{"formula": "Rb2CoBr4 (Pnma, 28 atoms per cell, 293 K, diffraction)", "source": "lab-measured", "unit cell volume": "992.8 Å³, or 35.46 Å³ per atom"}
{"formula": "La3CuSiS7 (P63, Z = 2, single crystal, 100 K, single-crystal X-ray diffraction)", "source": "lab-measured", "unit cell volume": "535.2 Å³, or 22.30 Å³ per atom"}
{"formula": "NdNiIn (P-62m, 9 atoms per cell)", "source": "lab-measured", "unit cell volume": "192.4 Å³, or 21.37 Å³ per atom"}
{"formula": "BaAgF4 (KBrF4 type, I4/mcm, 24 atoms per cell)", "source": "lab-measured", "unit cell volume": "417.8 Å³, or 17.41 Å³ per atom"}
{"formula": "NiC2S2N2 (C2/m, Z = 2, 2 K, diffraction)", "source": "lab-measured", "unit cell volume": "223.5 Å³, or 15.96 Å³ per atom"}
{"formula": "CeCoGeH (P4/nmm, 8 atoms per cell, diffraction)", "source": "lab-measured", "unit cell volume": "126.2 Å³, or 15.78 Å³ per atom"}
{"formula": "Na9ScMo6O24 (R-3, hexagonal axes, 240 atoms per cell, 295 K, diffraction)", "source": "lab-measured", "unit cell volume": "3744 Å³, or 15.60 Å³ per atom"}
{"formula": "CoFe (wairauite, Pm-3m, 2 atoms per cell)", "source": "lab-measured", "unit cell volume": "23.39 Å³, or 11.70 Å³ per atom"}
{"formula": "EuIn2P2 (hexagonal, P63/mmc, Z = 2, single crystal, 90 K)", "source": "lab-measured", "unit cell volume": "254 Å³, or 25.40 Å³ per atom"}
{"formula": "KYbF4 (P32, 108 atoms per cell, 293 K, diffraction)", "source": "lab-measured", "unit cell volume": "1724 Å³, or 15.96 Å³ per atom"}
{"formula": "TmNiC2 (Amm2, 8 atoms per cell, polycrystal, 295 K, powder XRD)", "source": "lab-measured", "unit cell volume": "93.79 Å³, or 11.72 Å³ per atom"}
{"formula": "VC (face-centred cubic, Fm-3m, Z = 4)", "source": "lab-measured", "unit cell volume": "73.67 Å³, or 9.21 Å³ per atom"}
{"formula": "Na4Si23 (Pm-3n, Z = 2, diffraction)", "source": "lab-measured", "unit cell volume": "1061 Å³, or 19.64 Å³ per atom"}
{"formula": "CaSiNi2 (P63/mmc, 8 atoms per cell)", "source": "lab-measured", "unit cell volume": "137.3 Å³, or 17.16 Å³ per atom"}
{"formula": "Cu (Fm-3m, 4 atoms per cell, diffraction)", "source": "lab-measured", "unit cell volume": "46.4 Å³, or 11.60 Å³ per atom"}
{"formula": "As (α (metallic, rhombohedral), R-3m, hexagonal axes, 6 atoms per cell, 299 K)", "source": "lab-measured", "unit cell volume": "129.1 Å³, or 21.52 Å³ per atom"}
{"formula": "CF3I (Cmce, 40 atoms per cell, 130 K, high-resolution neutron powder diffraction)", "source": "lab-measured", "unit cell volume": "851.7 Å³, or 21.29 Å³ per atom"}
{"formula": "SrMnO3 (C2221, Z = 8, powder, 100 K, combined neutron and synchrotron X-ray Rietveld refinement)", "source": "lab-measured", "unit cell volume": "464.8 Å³, or 11.62 Å³ per atom"}
{"formula": "Rb2PtI6 (Fm-3m, 36 atoms per cell, diffraction)", "source": "lab-measured", "unit cell volume": "1411 Å³, or 39.20 Å³ per atom"}
{"formula": "Ni21Sc2B6 (Cr23C6 type, Fm-3m, 116 atoms per cell)", "source": "lab-measured", "unit cell volume": "1178 Å³, or 10.15 Å³ per atom"}
{"formula": "KYbS2 (α-NaFeO2 type, R-3m, hexagonal axes, Z = 3, X-ray diffraction)", "source": "lab-measured", "unit cell volume": "296.9 Å³, or 24.74 Å³ per atom"}
{"formula": "Ti9Co2Ru18B8 (P4/mbm, 74 atoms per cell, 298 K)", "source": "lab-measured", "unit cell volume": "912.7 Å³, or 12.33 Å³ per atom"}
{"formula": "C6H4Br5Mo2Se4 (R-3, hexagonal axes, Z = 9, 298 K, diffraction)", "source": "lab-measured", "unit cell volume": "3859 Å³, or 20.42 Å³ per atom"}
{"formula": "C12H16FeN2O8 (P-1, Z = 1, 293 K, diffraction)", "source": "lab-measured", "unit cell volume": "353.8 Å³, or 9.07 Å³ per atom"}